Crystal, Symmetry, Case, Theory, Remark, Result, observed
Sr4N2HBr, R-3m, -, optB88-vdW, -, lowest zone-centre optic mode frequency (negative when imaginary) 41.56 cm⁻¹, -
Sn5Se3Te2, Immm, constrained to the Pb5Se3Te2 lattice, PBEsol, -, lowest zone-centre optic mode frequency (negative when imaginary) -70.07 cm⁻¹, -
FeCo2PdN, P4/mmm, -, PBEsol, -, lowest zone-centre optic mode frequency (negative when imaginary) 112.7 cm⁻¹, -
Hg7Cu, Fmmm, constrained to the Ag7Cu lattice, r2SCAN, -, lowest zone-centre optic mode frequency (negative when imaginary) 16.33 cm⁻¹, -
ScTiV2P2, I4mm, constrained to the ScZrV2P2 lattice, PBEsol, -, lowest zone-centre optic mode frequency (negative when imaginary) 179.1 cm⁻¹, -
In2PdNi, P4/mmm, [001]–[100] shear strain: +4.5%, LDA, -, lowest zone-centre optic mode frequency (negative when imaginary) 43.14 cm⁻¹, -
Sr4Ti3O10, I4/mmm, -0.8% biaxial strain in the (110) plane, PBEsol, -, lowest zone-centre optic mode frequency (negative when imaginary) 43.96 cm⁻¹; mean high-frequency relative permittivity 5.655; long-wavelength refractive index n_∞ averaged over polarisation directions 2.378, "unstrained Sr4Ti3O10 (I4/mmm): electronic permittivity 4.7 (powder, infrared reflectivity fit)"
Mg2Sc2Zr, I4/mmm, -, SevenNet-l3i5 (machine-learned potential), doubtful: it relaxed to a cell whose proportions differ from the given one's by over 8%, lowest zone-centre optic mode frequency (negative when imaginary) 84.29 cm⁻¹, -
Nb3WMo4, P4/mmm, -, r2SCAN, -, lowest zone-centre optic mode frequency (negative when imaginary) 62.83 cm⁻¹, -
SrPdF6, R-3, -, PBEsol, -, lowest zone-centre optic mode frequency (negative when imaginary) 90.22 cm⁻¹; mean high-frequency relative permittivity 2.582; long-wavelength refractive index n_∞ averaged over polarisation directions 1.607; signed birefringence (n_ε − n_ω) 0.031, -
RbAuO2, Cmcm, -, r2SCAN, -, "lowest zone-centre optic mode frequency (negative when imaginary) 66.24 cm⁻¹; direction-averaged lattice contribution to the thermal conductivity at 300 K 4.699 W m-1 K-1; mean phonon thermal conductivity κ_ph at 300 K, excluding phonon-isotope scattering 4.708 W m-1 K-1", -
CH4, C2/c, at 8 GPa, r²SCAN+rVV10, -, lowest zone-centre optic mode frequency (negative when imaginary) 158.5 cm⁻¹, -
cubic YOF, F-43m, -, PET-OMat-S (machine-learned potential), -, "lowest zone-centre optic mode frequency (negative when imaginary) 245.9 cm⁻¹; direction-averaged lattice contribution to the thermal conductivity at 300 K 9.126 W m-1 K-1; mean phonon thermal conductivity κ_ph at 300 K, excluding phonon-isotope scattering 9.127 W m-1 K-1", -
MgCdZn5S7, R3m, -, PBEsol, -, lowest zone-centre optic mode frequency (negative when imaginary) 28.20 cm⁻¹, -
HfCrN, P4/nmm, -, r2SCAN, doubtful, lowest zone-centre optic mode frequency (negative when imaginary) 103.3 cm⁻¹, -
Pd5Ni, P4/mmm, -, HSE06, doubtful, lowest zone-centre optic mode frequency (negative when imaginary) -152.8 cm⁻¹, -
L12 Al3Y, Pm-3m, -, PBEsol, -, lowest zone-centre optic mode frequency (negative when imaginary) 181.4 cm⁻¹; electron-phonon interaction constant lambda 0.244; mean free path l_e of conduction electrons at 300 K 18.26 nm, -
Cd3ZnTe4, P3m1, -, PET-OMat-S (machine-learned potential), -, "lowest zone-centre optic mode frequency (negative when imaginary) 25.07 cm⁻¹; direction-averaged lattice contribution to the thermal conductivity at 300 K 3.299 W m-1 K-1; κ_L perpendicular to c at 300 K 3.306 W m-1 K-1; c-axis phonon thermal conductivity κ_ph at T = 300 K 3.286 W m-1 K-1; mean phonon thermal conductivity κ_ph at 300 K, excluding phonon-isotope scattering 3.345 W m-1 K-1", -
BaSrAgBi, F-43m, -, r2SCAN, -, lowest zone-centre optic mode frequency (negative when imaginary) 52.33 cm⁻¹, -
CuAgB2S4, I-4, (100) plane strained biaxially by -1.2%, r2SCAN, -, lowest zone-centre optic mode frequency (negative when imaginary) 61.35 cm⁻¹, -
VRuNi2, P4/mmm, -, SOGGA, -, lowest zone-centre optic mode frequency (negative when imaginary) 167.0 cm⁻¹, -
NbW2Mo, F-43m, -, PBEsol, -, lowest zone-centre optic mode frequency (negative when imaginary) 181.6 cm⁻¹; electron-phonon interaction constant lambda 0.253; mean free path l_e of conduction electrons at 300 K 17.15 nm, -
CoNi2Cu, P4/mmm, -, r2SCAN, -, lowest zone-centre optic mode frequency (negative when imaginary) 150.0 cm⁻¹, -
PNbO4, Cmcm, -, SevenNet-l3i5 (machine-learned potential), doubtful: it relaxed to a cell whose proportions differ from the given one's by over 8%, lowest zone-centre optic mode frequency (negative when imaginary) -120.5 cm⁻¹, -
AgIn3As2S2, P-4m2, at 3 GPa, PBEsol, -, lowest zone-centre optic mode frequency (negative when imaginary) 26.18 cm⁻¹, -
Ga3B4P7, I-4m2, -, r2SCAN, -, lowest zone-centre optic mode frequency (negative when imaginary) 85.87 cm⁻¹, -
Ta2ZrMoP4, Pmm2, -, MACE-MPA-0 (machine-learned potential), -, lowest zone-centre optic mode frequency (negative when imaginary) 76.45 cm⁻¹, -
Cd4S3Te, Cm, -, PET-OMAD-S (machine-learned potential), -, lowest zone-centre optic mode frequency (negative when imaginary) 28.27 cm⁻¹, -
Cu2ThSb2, P-3m1, -, r2SCAN, -, lowest zone-centre optic mode frequency (negative when imaginary) 60.83 cm⁻¹, -
Gd2Au2In, P4/mbm, -, MACE-MPA-0 (machine-learned potential), -, lowest zone-centre optic mode frequency (negative when imaginary) 49.72 cm⁻¹, -
PbTi2SnO6, Amm2, "+3.6% (001) biaxial strain, out-of-plane dimension fixed", PBEsol, -, lowest zone-centre optic mode frequency (negative when imaginary) 53.89 cm⁻¹; mean high-frequency relative permittivity 6.356; long-wavelength refractive index n_∞ averaged over polarisation directions 2.521, -
PbSe2, Pa-3, -, PBEsol, -, lowest zone-centre optic mode frequency (negative when imaginary) 12.70 cm⁻¹, -